DFT results

Crystal & Space group & System & Method & Remark & Result & measured \\
\hline
Sr4Ta2O9 & P321 & - & r²SCAN & - & magnetization M 0.00 μB/atom & - \\
KEuTi2O6 & Cm & - & PBEsol & - & ΔE(f → empty bands) in the Hubbard-I limit 8.2 eV & - \\
alpha-sodium manganese(III) oxide & - & - & PBE0 & - & theoretical direct band gap 4.63 eV; D_calc 4.23 g/cc & NaMnO2 (β, Pmmn): density = 4.2 g/cm³ \\
CdSO4 (cadmium(II) sulfate) & P6_222 & - & r²SCAN & - & formation energy -1.51 eV per atom & CdSO4 (Pmn21): formation enthalpy = -1.5999 eV/atom (298 K) \\
InB3P4 & P-43m & - & rSCAN & - & V/N 14.8 Å³ per atom & - \\
K2SnSe3 & P-1 & - & r²SCAN+rVV10 & - & D_calc 3.69 g/cc; decomposition energy (negative if stable) 8 meV/atom; cohesive energy 3.28 eV per atom & density = 3.53 g/cm³ (triclinic, single crystal, calculated from X-ray cell) \\
FeB-type hafnium monosilicide & - & (100) face, 13.7 Å thick & rev-vdW-DF2 & doubtful: it includes the strain energy of another functional's geometry & surface formation energy 2.76 J/m^2 & - \\
Au (gold) & Fm-3m & - & PBE & - & V/N 17.9 Å³ per atom & volume = 16.96 Å³/atom (diffraction) \\
Ca2AlSbO6 & P21/c & - & r²SCAN & - & formation energy -2.80 eV per atom & - \\
Ba2ZnAlGe2 & P-6m2 & - & PBEsol with the coupling to phonons & - & Sommerfeld constant γ 16.74 mJ/(mol K²) & - \\
NaCrAs & P4/nmm & - & r²SCAN+rVV10 & - & D_calc 4.30 g/cc; cohesive energy 3.07 eV per atom; density of states at the Fermi level 0.50 per eV per atom & - \\
GaAl2AsP2 & P3m1 & - & PBE & - & V/N 21.7 Å³ per atom & - \\
fluorite-type PtGa2 & Fm-3m & +2.25% [110]/[001] shear strain & PET-OMat-S (machine-learned potential) & - & min. optical phonon freq. at Γ (imag. as negative) 148.4 cm^-1 & - \\
SbSeCl & Pnma & - & r²SCAN, averaged at 300 K & - & average hole effective mass 0.99 mₑ & - \\
BaMn4GeSe3 & Amm2 & - & r²SCAN & - & D_calc 4.68 g/cc; decomposition energy (negative if stable) 143 meV/atom; cohesive energy 3.81 eV per atom & - \\
In2GaAl2N5 & R3m & - & mBJ & - & theoretical smallest valence-to-conduction band gap at the same k-point 1.693 eV & - \\
PdMgF6 & R-3 & - & LDA & - & theoretical E_gap 1.99 eV & - \\
Sn2GeSe6 & C2/m & sheet, 1 layer & MACE-MPA-0+D3(BJ) (machine-learned potential) & - & energy of cleavage 0.38 J/m^2 & - \\
Na2Te (disodium telluride) & Fm-3m & uniaxial strain ε = -1% along [001] & PET-OMat-S (machine-learned potential) & - & V/N 32.8 Å³ per atom & unstrained Na2Te (Fm-3m): volume = 32.42 Å³/atom (diffraction) \\
KLaSnH & Cmcm & - & r²SCAN & - & V/N 29.7 Å³ per atom & - \\
ZnHg3Se4 & P-43m & - & HSE06+D3(BJ) & - & theoretical smallest valence-to-conduction band gap at the same k-point 0.335 eV & - \\
Hf2FeH2 & I4/mmm & - & r²SCAN & - & square root of the Fermi-surface average of v_F² 4.17 10⁵ m/s & - \\
beta-magnesium diphosphate & C2/m & - & r²SCAN & - & electron band mass 0.48 mₑ & - \\
AsCl5 (arsenic(V) chloride) & Pmmn & - & r²SCAN & - & formation energy -0.58 eV per atom & - \\